DFT results

Compound; Symmetry; Method; Result; experiment
WAs2O8; C2/m; HSE06; "calculated minimum direct energy gap 4.13 eV; calculated E_gap with SO coupling 4.12 eV; calculated direct band gap with SOC 4.12 eV"; -
Sn8NaCs4TeI3Cl16; P1; HSEsol; "calculated minimum direct energy gap 2.96 eV; calculated density 3.67 g/cm³"; -
pyrochlore Hf2La2O7; Fd-3m; HSE06; calculated minimum direct energy gap 5.98 eV; -
CsBe2GaF8; R-3m; r²SCAN; calculated minimum direct energy gap 7.10 eV; -
Zn2SrO3; Immm; HSE06; calculated minimum direct energy gap 3.65 eV; -
ReBaF8; P4/nmm; HSE06; calculated minimum direct energy gap 3.32 eV; -
chalcopyrite LiInSe2; I-42d; HSE06+D3; "calculated minimum direct energy gap 2.72 eV; calculated density 4.70 g/cm³; signed distance to the hull of all other phases (positive above) -46 meV atom⁻¹"; "LiInSe2 (Pna21): band gap = 2.83 eV (300 K, UV-vis-NIR transmission); LiInSe2 (orthorhombic, Pna21): density = 4.47 g/cm³"
RbCrS2O8; P-3; HSE06; calculated minimum direct energy gap 5.04 eV; -
GaBiO3; P4mm; r²SCAN; calculated minimum direct energy gap 3.20 eV; -
SiH4Se; Amm2; HSE06; "calculated minimum direct energy gap 4.10 eV; calculated E_gap with SO coupling 4.09 eV"; -
Li2SiO3; Cmc2_1; r2SCANh; calculated minimum direct energy gap 7.35 eV; -
K2NaLuF6; Fm-3m; HSE06; "calculated minimum direct energy gap 8.39 eV; calculated E_gap with SO coupling 8.14 eV; calculated direct band gap with SOC 8.14 eV"; -
thortveitite-type Mg2As2O7; -; GW (G0W0@r2SCAN); "calculated minimum direct energy gap 6.87 eV; quasiparticle residue at the top of the valence band 0.79; QP weight at the CBM 0.85; calculated E_gap with SO coupling 6.87 eV; calculated direct band gap with SOC 6.87 eV"; -
Ga2AuCuSe4; I-42m; HSE06; "calculated minimum direct energy gap 0.43 eV; calculated E_gap with SO coupling 0.37 eV; calculated direct band gap with SOC 0.37 eV"; -
AgSnO5As; C2/c; HSE06; "calculated minimum direct energy gap 2.46 eV; calculated E_gap with SO coupling 2.25 eV; calculated direct band gap with SOC 2.40 eV"; -
SnInTlCl6; P312; HSE06; "calculated minimum direct energy gap 3.72 eV; calculated E_gap with SO coupling 3.28 eV; calculated direct band gap with SOC 3.57 eV"; -